Simulation summary

| formula | symmetry | case | functional | remark | result | expt. |
|---|---|---|---|---|---|---|
| rhombohedral Ag$_{2}$SnGeBr$_{6}$ | No. 146 | Br-site I (site 1 of 2), substituted fraction x = 1/18 | LAK | - | calculated widest gap near the Fermi level 2.965 eV; calculated gap between filled and empty levels 2.965 eV | - |
| tetragonal Tl$_{2}$HgSiSe$_{4}$ | No. 121 | neutral Tl monovacancy, supercell size: 32 atoms | PBEsol | - | calculated widest gap near the Fermi level 1.021 eV; calculated gap between filled and empty levels 0.000 eV | - |
| orthorhombic Mg$_{3}$MnN$_{3}$ | No. 63 | neutral N monovacancy (5-fold site), supercell size: 28 atoms | HSE06 | - | calculated widest gap near the Fermi level 0.565 eV; calculated gap between filled and empty levels 0.565 eV; net spin moment of the cell 1 μB; largest spin moment on one atom 3.311 μB | - |
| rhombohedral Na$_{2}$MgC$_{2}$O$_{6}$ | No. 148 | neutral Mg monovacancy, supercell size: 44 atoms | PBEsol | - | calculated widest gap near the Fermi level 4.669 eV; calculated gap between filled and empty levels 0.000 eV | - |
| triclinic sodium hexatitanate | No. 2 | - | PBE0 | - | calculated widest gap near the Fermi level 5.403 eV; calculated gap between filled and empty levels 5.403 eV | Na2Ti6O13 (C2/m): band gap = 3.5 eV (powder) |
| gamma-gallium selenide | No. 160 | Ga-site In (site 2 of 2), substituted fraction x = 1/14 | HSE06+D3(BJ) | - | calculated widest gap near the Fermi level 1.788 eV; calculated gap between filled and empty levels 1.788 eV | undoped GaSe (R3m): band gap = 2.1 eV (Photoluminescence) |
| triclinic AgZn$_{3}$GaS$_{5}$ | No. 1 | Zn-site Tl (site 4 of 6), substituted fraction x = 1/12 | HSE06 | - | calculated widest gap near the Fermi level 1.031 eV; calculated gap between filled and empty levels 0.660 eV; net spin moment of the cell 1 μB; largest spin moment on one atom 0.218 μB | - |
| monoclinic Sn$_{2}$SiGeO$_{8}$ | No. 5 | neutral O monovacancy (site 3 of 4), supercell size: 24 atoms | HSE06@PBE | - | calculated widest gap near the Fermi level 4.115 eV; calculated gap between filled and empty levels 4.115 eV | - |
| Ga7PAs6 | R3m | neutral O interstitial, 42-atom cell | HSE06 | - | calculated widest gap near the Fermi level 1.566 eV; calculated gap between filled and empty levels 1.566 eV | - |
| MgPb6S7 | P-1 | Sb substituting for S (site 4 of 4), 1 in 14 | HSE06 | - | calculated widest gap near the Fermi level 0.838 eV; calculated gap between filled and empty levels 0.000 eV | - |
| tetragonal lead titanate | - | Pb-site Rh, substituted fraction x = 1/8 | HSE06 | doubtful | calculated widest gap near the Fermi level 2.155 eV | - |
| hexagonal zinc telluride | No. 181 | - | HSE06 | - | calculated widest gap near the Fermi level 1.277 eV; calculated gap between filled and empty levels 1.277 eV | ZnTe (cubic, F-43m): band gap = 2.25 eV (300 K) |
| trigonal In$_{4}$P$_{3}$As | No. 156 | As-site S (site 1 of 2), substituted fraction x = 1/6 | HSE06 | - | calculated widest gap near the Fermi level 0.826 eV; calculated gap between filled and empty levels 0.000 eV | - |
| petedunnite (CaZnSi$_{2}$O$_{6}$) | - | - | HSE06 | - | calculated widest gap near the Fermi level 6.149 eV; calculated gap between filled and empty levels 6.149 eV | - |
| tetragonal In$_{5}$Ga$_{2}$N$_{7}$ | No. 119 | - | HSE06 | - | calculated widest gap near the Fermi level 0.922 eV; calculated gap between filled and empty levels 0.922 eV | - |
| chalcopyrite magnesium germanium phosphide | - | Mg-site Rh, dopant: Rh, 12.5% | HSE06 | - | calculated widest gap near the Fermi level 0.397 eV; calculated gap between filled and empty levels 0.000 eV | undoped MgGeP2 (sphalerite, F-43m): band gap = 2.0 eV |
| monoclinic ZrSnSe$_{4}$ | No. 11 | Sn-site Bi, substituted fraction x = 1/6 | HSE06+D3(BJ) | - | calculated widest gap near the Fermi level 0.720 eV; calculated gap between filled and empty levels 0.000 eV | - |
| rhombohedral BaMnS$_{2}$O$_{8}$ | No. 148 | - | HSE06 | - | calculated widest gap near the Fermi level 6.261 eV; calculated gap between filled and empty levels 6.261 eV; largest spin moment on one atom 4.499 μB | - |
| tetragonal CaBi$_{2}$O$_{6}$ | No. 136 | - | HSE06 | - | calculated widest gap near the Fermi level 0.948 eV; calculated gap between filled and empty levels 0.948 eV | - |
| monoclinic Pb$_{5}$SnS$_{4}$Se$_{2}$ | No. 6 | neutral S on the Se site (next to 5 Pb and 1 Sn), supercell size: 24 atoms | DD-PBE0 | - | calculated widest gap near the Fermi level 0.527 eV; calculated gap between filled and empty levels 0.527 eV | - |
| Ga7AlSb8 | Cm | - | HSE06 | - | calculated widest gap near the Fermi level 0.846 eV; calculated gap between filled and empty levels 0.846 eV | - |
| ZrBr2I2 | C2/c | neutral Zr vacancy, 30-atom cell | M11 | doubtful | calculated widest gap near the Fermi level 5.705 eV | - |
| rhombohedral ScIn$_{2}$AlN$_{4}$ | No. 166 | neutral N monovacancy (next to 3 In and 3 Sc), supercell size: 32 atoms | HSE06 | doubtful: the moment doesn't fit the electron count, so bands are partly filled on this k-mesh | calculated widest gap near the Fermi level 1.687 eV; calculated gap between filled and empty levels 0.000 eV; net spin moment of the cell 0.750 μB; largest spin moment on one atom 0.078 μB | - |
| hexagonal Ca$_{2}$Mg$_{2}$CuP$_{3}$ | No. 194 | - | LDA | - | calculated widest gap near the Fermi level 0.541 eV; calculated gap between filled and empty levels 0.541 eV | - |
| M-gadolinium tantalate | - | Ta-site Nb, substituted fraction x = 1/4 | CAM-B3LYP | - | calculated widest gap near the Fermi level 8.649 eV; calculated gap between filled and empty levels 8.649 eV; net spin moment of the cell 28 μB; largest spin moment on one atom 6.937 μB | - |
| orthorhombic La$_{3}$CuO$_{6}$ | No. 36 | neutral native La interstitial, supercell size: 40 atoms | r2SCAN | - | calculated widest gap near the Fermi level 2.132 eV; calculated gap between filled and empty levels 0.570 eV | - |
| rhombohedral In$_{6}$ReO$_{12}$ | No. 148 | neutral H interstitial, supercell size: 38 atoms | revM06 | doubtful | calculated widest gap near the Fermi level 3.687 eV | - |
| monoclinic CuZrBr$_{6}$ | No. 5 | neutral Zr monovacancy, supercell size: 32 atoms | HSE06+D3(BJ) | - | calculated widest gap near the Fermi level 1.362 eV; net spin moment of the cell 2 μB; largest spin moment on one atom 0.544 μB | - |
| monoclinic Ga$_{8}$TeSe$_{3}$S$_{4}$ | No. 6 | neutral Se monovacancy (site 1 of 3), supercell size: 32 atoms | HSE06+D3(BJ) | - | calculated widest gap near the Fermi level 0.805 eV; calculated gap between filled and empty levels 0.805 eV | - |
| InAl3PAs3 | P3m1 | Se substituting for P (next to 3 Al and 1 In), 1 in 6 | HSE06 | - | calculated widest gap near the Fermi level 1.410 eV; calculated gap between filled and empty levels 0.000 eV | - |
| β-Si3N4 | P63/m | - | B3PW91 | - | calculated widest gap near the Fermi level 6.153 eV; calculated gap between filled and empty levels 6.153 eV | Si3N4 (amorphous): band gap = 5.0 eV (stoichiometric) |
| monoclinic SnGeTe$_{2}$ | No. 8 | neutral Te monovacancy (site 6 of 8), supercell size: 48 atoms | PBE0-1/3+SOC | doubtful: the k-mesh, or the interpolation on it, may be too coarse | calculated widest gap near the Fermi level 0.853 eV; calculated gap between filled and empty levels 0.853 eV | - |